Calculated properties

r2SCAN gives hexagonal SrAuAs [P63/mmc, no. 194] a density of 8.03 g/cc, an energy relative to competing phases of -118 meV/atom, a cohesive energy E_c of 3.76 eV/atom and a D(E_F) of 0.03 per eV per atom. r2SCAN gives monoclinic Na2Li2HfTe4 [C2/m, no. 12] (remark: without LO-TO splitting) a maximum zone-center phonon frequency (no LO-TO splitting) of 373 1/cm. PBE gives orthorhombic SrPtGe [Pnma, no. 62] a mean atomic volume of 22 Å^3/atom. r2SCAN+rVV10 gives Pb2GeS4 [P21] a formation energy from the elements of -0.6 eV/atom. r2SCAN predicts that trigonal iron(II) perrhenate (FeRe2O8) [P-3m1, no. 164] has a density of 5.23 g/cc, an energy relative to competing phases of 4 meV/atom, a cohesive energy E_c of 5.57 eV/atom and a D(E_F) of 0.25 per eV per atom. r2SCAN+rVV10 predicts that orthorhombic WS4 [Pmmm, no. 47] has a mean atomic volume of 30 Å^3/atom. Experiment gives Rh (Fm-3m) a = 3.803 Å (fcc) and a density of 12.41 g/cm³ (wrought metal). PBEsol gives Rh [Fm-3m] a unit-cell parameter a of 3.783 angstrom, a density of 12.62 g/cc, a mean nearest-neighbour distance of 2.675 angstrom and an average nearest-neighbor distance around Rh (CN = 12) of 2.675 angstrom. PBE gives Ag3NbSe4 [P-43m] a mean atomic volume of 31 Å^3/atom. r2SCAN+rVV10 gives cubic CsNa2Bi [Fm-3m, no. 225] a net magnetization of 0.0 μB per atom. r2SCAN+rVV10 predicts that orthorhombic Lu3Ir [Pnma, no. 62] has a density of 12.34 g/cc, an energy relative to competing phases of -7 meV/atom, a cohesive energy E_c of 5.99 eV/atom and a D(E_F) of 0.65 per eV per atom. r2SCAN gives orthorhombic NbPtSi [Pnma, no. 62] a density of 11.52 g/cc, an energy relative to competing phases of -109 meV/atom, a cohesive energy E_c of 6.44 eV/atom and a D(E_F) of 0.49 per eV per atom. In experiments on unstrained TaNi2 (I4/mmm), the volume is 13.23 Å³/atom (diffraction). PET-MAD-S 1.6 (machine-learned potential) predicts that C11b TaNi2 (+2% axial strain in the [110] direction) has a mean atomic volume of 13 Å^3/atom. PBEsol gives trigonal InGa2P2As [P3m1, no. 156] (remark: without LO-TO splitting) a maximum zone-center phonon frequency (no LO-TO splitting) of 360 1/cm. In the lab, CoTe2 (Pnnm) shows a formation enthalpy of -19.5 kcal/mol (measured at 603-723 K, corrected to 298 K with estimated heat capacity change, emf cell). r2SCAN+rVV10 gives CoTe2 [P-3m1] a formation energy from the elements of -0.2 eV/atom. isotropic Eliashberg theory in PBEsol predicts that cubic CaCuH3 [Pm-3m, no. 221] has a superconducting critical temperature T_c from the isotropic Eliashberg equations of 0.0 K. r2SCAN, harmonic predicts that hexagonal SrCuAs [P63/mmc, no. 194] has a first phonon band gap edge ratio from r2SCAN (upper/lower, 1 when there is no gap) of 1.04, a highest r2SCAN phonon frequency of 217 1/cm, a r2SCAN-calculated lowest optical vibrational frequency at Γ (minus sign for imaginary modes) of 80 1/cm, a r2SCAN Sr-projected mean phonon frequency ⟨ω⟩ of 115 1/cm, a r2SCAN rms vibrational amplitude of Sr per Cartesian direction at 298 K of 0.09 angstrom and a r2SCAN rms vibrational amplitude of Sr per Cartesian direction at 0 K of 0.0425 angstrom.